Simulation summary

| crystal | space group | case | experiment | method | remark | result |
|---|---|---|---|---|---|---|
| Sr3Sc2O6 (strontium scandium oxide) | I4/mmm | neutral oxygen vacancy, Wyckoff position 4e at (0, 0, 0.3), O-rich limit | - | r²SCAN | - | unrelaxed formation energy 6.54 eV; change of net moment 0.0 μB |
| Pnma Sb2Se3(100) on I41/a SrWO4(001) | - | - | - | r²SCAN+rVV10 with HSE06 band edges | - | valence offset (film less substrate) 2.78 eV; conduction offset (film less substrate) -1.83 eV |
| La2CoInO6 (lanthanum cobalt indium oxide) | P21/c | - | - | r²SCAN+U | without LO-TO splitting | top optical phonon 669 cm-1 |
| B20 manganese monosilicide | - | - | - | r²SCAN | - | mean ε2 of the transitions between bands from 800 to 2500 nm 31.0; mean absorption of a small sphere in water from 700 to 1350 nm 5.5 μm² per μm³; mean absorption of a small sphere in water from 400 to 700 nm 12.9 μm² per μm³ |
| ordered Hf0.5Zr0.5O2(1 1 4) surface | I41/a | terminated by 4 O over HfZr | - | r²SCAN | - | surface energy 1.26 J/m2 |
| Bi4Te4I3Cl | Cm | - | - | r²SCAN+D3(BJ) | - | lowest optical phonon at the zone centre (negative if imaginary) 15.88 cm⁻¹ |
| Ba2Pt2Al | C2/c | - | - | r²SCAN | - | mean Bader charge (Ba) 1.18 e; mean Bader charge (Pt) -1.77 e; mean Bader charge (Al) 1.19 e |
| MnIn2Ti2S6 (manganese indium titanium sulfide) | C2/m | - | - | r²SCAN | - | mean Bader charge (Mn) 1.29 e; mean Bader charge (In) 0.80 e; mean Bader charge (Ti) 1.84 e; mean Bader charge (S) -1.10 e |
| ordered Sr0.25Ca0.75F2(2 2 1) surface | Pm-3m | terminated by a half layer of F over 2 Ca and, on the other side, terminated by a half layer of F over SrCa | - | r²SCAN | - | mean surface energy 0.58 J/m²; filled surface states above valence top 0.26 eV; mean tensile surface stress averaged over directions 1.1 N/m |
| K-Au-Sn compound K3AuSn4 | Pmmn | antimony incorporated on the tin sublattice (site 2 of 2), substituted fraction x = 1/16 | - | HSE | - | substitution energy 0.09 eV |
| neodymium niobate | C2/c | - | - | the free ion's multiplets | - | free f ion's effective moment at 300 K 3.7 μB |
| NdMnO3 | Pnma | - | volume = 11.90 Å³/atom (diffraction) | r²SCAN+U | - | volume 12.1 Å³/atom |
| Ag3VS4 (silver vanadium sulfide) | P-43m | - | - | r²SCAN+rVV10 | - | elastic constant (C11) 52.9 GPa; elastic constant (C12) 14.1 GPa; elastic constant (C44) 5.1 GPa |
| Fe-Co compound Fe3Co | R-3m | - | - | r²SCAN | - | reflectance (450 nm) 54 %; reflectance (550 nm) 54 %; reflectance (633 nm) 54 %; reflectance (650 nm) 54 % |
| silicon ditelluride | P21/c | - | - | r²SCAN+rVV10 | - | energy of formation -0.07 eV/atom |
| Cs2MnGeCl6 | Fm-3m | - | - | r²SCAN+U+rVV10 | - | energy above hull 21 meV/atom; density 3.64 g/cm³ |
| HfSSe | P3m1 | (0001) in-plane biaxial strain of -1.6% | - | PET-OMat-S+D3(BJ) (machine-learned potential) | - | lowest optical phonon at the zone centre (negative if imaginary) 23.04 cm⁻¹ |
| C9H7NO4 | P21 | - | - | r²SCAN+rVV10 | - | energy above hull 378 meV/atom; cohesive energy 5.09 eV/atom; density 1.64 g/cm³ |
| orthorhombic calcium metagermanate perovskite | - | interstitial hydrogen, growth conditions giving the lowest defect formation energy | - | r²SCAN with HSE06 band edges | - | formation energy with Fermi level at valence band top (charge +1) -1.38 eV; formation energy with Fermi level at valence band top (charge 0) 2.48 eV |
| TlLa3O6 (thallium lanthanum oxide) | Cmc21 | - | - | r²SCAN | - | electrons per atom (filled shells, La 4f) 0.2; band centre from the valence band top (filled shells, La 4f) -0.87 eV; electrons per atom (filled shells, O 2p) 4.8; band centre from the valence band top (filled shells, O 2p) -1.23 eV |
| LaAgO (lanthanum silver oxide) | P4/nmm | (1 0 0) surface, 6.0 Å slab | - | DFT-LDA | doubtful: it includes the strain energy of another functional's geometry | surface energy 0.86 J/m2 |
| cesium nitrite | P3121 | - | - | r²SCAN | - | hole mass (in the ab plane) 5.8 m_e; hole mass (along c) 4.7 m_e |
| double perovskite Cs2NaDyCl6 | - | - | - | r²SCAN+rVV10 | - | nearest neighbours (Dy–Cl) 2.61 Å; nearest neighbours (Na–Cl) 2.70 Å; nearest neighbours (Cs–Cl) 3.76 Å |
| P2Te2S | R-3m | - | - | HSE06+D3 | - | volume 21.4 Å³/atom |